When KFe$_2$S$_3$ (Cmcm) is calculated with r2SCAN and HSE06, the clamped-ion dielectric permittivity ε(∞) is 5.38, the ionic permittivity is 4.52, the optical index n is 2.32, the optical birefringence is 0.633, the below-gap reflectance is 0.158 and the electronic dipole polarizability is 19.6 Å³ per formula unit.
When Cu$_3$TaSe$_2$S$_2$ (Cmm2) is calculated with hybrid DFT (HSE06), the clamped-ion dielectric permittivity ε(∞) is 5.61, the optical index n is 2.37, the optical birefringence is 0.032, the below-gap reflectance is 0.165 and the electronic dipole polarizability is 25.1 Å³ per formula unit.
We ran hybrid DFT (HSE06) on MgIrO$_4$ (Pnc2) and found that its clamped-ion dielectric permittivity ε(∞) is 11.7, its optical index n is 3.42, its optical birefringence is 1.151, its below-gap reflectance is 0.300 and its electronic dipole polarizability is 11.9 Å³ per formula unit.
We ran hybrid DFT (HSE06) on Rb$_6$HgSe$_4$ (P6$_3$mc) and found that its clamped-ion dielectric permittivity ε(∞) is 3.80, its optical index n is 1.95, its optical birefringence is 0.022, its below-gap reflectance is 0.103 and its electronic dipole polarizability is 46.5 Å³ per formula unit.
When Sr5CaTe6 (C2/m) is calculated with r2SCAN and r2SCAN+rVV10, the clamped-ion dielectric permittivity ε(∞) is 5.46, the ionic permittivity is 5.02, the optical index n is 2.34, the optical birefringence is 0.001, the below-gap reflectance is 0.160 and the electronic dipole polarizability is 62.0 Å³ per formula unit.
When silver sulfide (Ag$_2$S) (Cmcm) is calculated with hybrid DFT (HSE06), the clamped-ion dielectric permittivity ε(∞) is 7.37, the optical index n is 2.72, the optical birefringence is 0.236, the below-gap reflectance is 0.213 and the electronic dipole polarizability is 9.92 Å³ per formula unit. As measured, Ag2S (P21/c) has a refractive index of 3.55 (at 589 nm).
When PoO2 (Fm-3m) is calculated with DFT (r2SCAN), the clamped-ion dielectric permittivity ε(∞) is 7.45, the optical index n is 2.73, the optical birefringence is 0.000, the below-gap reflectance is 0.215, the electronic dipole polarizability is 6.61 Å³ per formula unit and the highest polar LO phonon frequency is 519 cm^-1.
When CoMoSeO$_6$ (P2$_1$2$_1$2) is calculated with r2SCAN+U+rVV10 and HSE06 (remark: has imaginary modes), the clamped-ion dielectric permittivity ε(∞) is 4.40, the optical index n is 2.10, the optical birefringence is 0.267, the below-gap reflectance is 0.126, the electronic dipole polarizability is 13.9 Å³ per formula unit and the highest polar LO phonon frequency is 1008 cm^-1.
When MgCrO4 (Cmcm) is calculated with hybrid DFT (HSE06), the clamped-ion dielectric permittivity ε(∞) is 3.34, the optical index n is 1.83, the optical birefringence is 0.086, the below-gap reflectance is 0.086 and the electronic dipole polarizability is 7.57 Å³ per formula unit.
When PbHfF6 (Cmme) is calculated with DFT (r2SCAN), the clamped-ion dielectric permittivity ε(∞) is 2.84, the lowest optical phonon frequency is -33 cm^-1, the highest optical phonon frequency for q → 0 including the nonanalytic term is 571 cm^-1, the largest principal refractive index is 1.69 and the maximum principal-axis Born charge Z* for Hf is 5.19 e.
We ran hybrid DFT (HSE06) on Ag2B2SeS3 (C2) and found that its clamped-ion dielectric permittivity ε(∞) is 6.87, its optical index n is 2.62, its optical birefringence is 0.192, its below-gap reflectance is 0.201 and its electronic dipole polarizability is 21.2 Å³ per formula unit.
When GaVO$_3$ (Cmcm) is calculated with hybrid DFT (HSE06), the clamped-ion dielectric permittivity ε(∞) is 4.48, the optical index n is 2.12, the optical birefringence is 0.073, the below-gap reflectance is 0.128 and the electronic dipole polarizability is 6.47 Å³ per formula unit.
When TmAl$_3$C$_3$ (P6$_3$/mmc) is calculated with DFT (r2SCAN), the clamped-ion dielectric permittivity ε(∞) is 9.73, the optical index n is 3.12, the optical birefringence is 0.135, the below-gap reflectance is 0.265, the electronic dipole polarizability is 15.2 Å³ per formula unit and the highest polar LO phonon frequency is 848 cm^-1.
When Al$_4$Sb$_3$As (P$\bar{4}$3m) is calculated with hybrid DFT (HSE06), the clamped-ion dielectric permittivity ε(∞) is 9.63, the optical index n is 3.10, the optical birefringence is 0.000, the below-gap reflectance is 0.263 and the electronic dipole polarizability is 38.9 Å³ per formula unit.
When BaCuAs$_2$O$_7$ (P2$_1$/c) is calculated with r2SCAN and HSE06, the clamped-ion dielectric permittivity ε(∞) is 3.08, the ionic permittivity is 4.58, the optical index n is 1.76, the optical birefringence is 0.073, the below-gap reflectance is 0.075 and the electronic dipole polarizability is 15.7 Å³ per formula unit.
We ran r2SCAN+rVV10 with independent particles and HSE06's gap on rhombohedral Sb2Te3 (R-3m) (on the r2SCAN+rVV10 structure) and found that its clamped-ion dielectric permittivity ε(∞) is 38.4. As measured, Sb2Te3 (R-3m) has an electronic permittivity of 32.5 (along c).
We ran hybrid DFT (HSE06) on Ba$_2$Zn$_2$(PO$_4$)$_2$(TeO$_3$) (P2$_1$/c) and found that its clamped-ion dielectric permittivity ε(∞) is 2.95, its optical index n is 1.72, its optical birefringence is 0.037, its below-gap reflectance is 0.070 and its electronic dipole polarizability is 25.1 Å³ per formula unit.
We ran r2SCAN+U and HSE06 on CrTi$_2$F$_9$ (C2) and found that its clamped-ion dielectric permittivity ε(∞) is 2.28, its ionic permittivity is 3.53, its optical index n is 1.51, its optical birefringence is 0.017, its below-gap reflectance is 0.041 and its electronic dipole polarizability is 12.7 Å³ per formula unit.
We ran DFT (r2SCAN) on magnesium boron nitride (Mg$_3$BN$_3$) (P6$_3$/m) and found that its clamped-ion dielectric permittivity ε(∞) is 4.76, its ionic permittivity is 7.22, its optical index n is 2.18, its optical birefringence is 0.241, its below-gap reflectance is 0.138 and its electronic dipole polarizability is 9.37 Å³ per formula unit.
We ran hybrid DFT (HSE06) on monoclinic potassium chromium trifluoride and found that its clamped-ion dielectric permittivity ε(∞) is 2.27, its optical index n is 1.51, its optical birefringence is 0.044, its below-gap reflectance is 0.041 and its electronic dipole polarizability is 5.16 Å³ per formula unit.
We ran DFT (r2SCAN) on PrLuO$_3$ perovskite and found that its clamped-ion dielectric permittivity ε(∞) is 4.32, its ionic permittivity is 21.2, its optical index n is 2.08, its optical birefringence is 0.071, its below-gap reflectance is 0.123 and its electronic dipole polarizability is 9.05 Å³ per formula unit.
We ran hybrid DFT (HSE06) on vacancy-ordered layered perovskite cesium bismuth bromide and found that its clamped-ion dielectric permittivity ε(∞) is 3.83, its optical index n is 1.96, its optical birefringence is 0.002, its below-gap reflectance is 0.105 and its electronic dipole polarizability is 61.3 Å³ per formula unit.
We ran hybrid DFT (HSE06) on Bi$_4$GeS$_7$ (P$\bar{3}$m1) and found that its clamped-ion dielectric permittivity ε(∞) is 12.4, its optical index n is 3.52, its optical birefringence is 0.885, its below-gap reflectance is 0.311 and its electronic dipole polarizability is 56.8 Å³ per formula unit.
We ran DFT (PBEsol) on sodium sulfate-V and found that its clamped-ion dielectric permittivity ε(∞) is 2.28.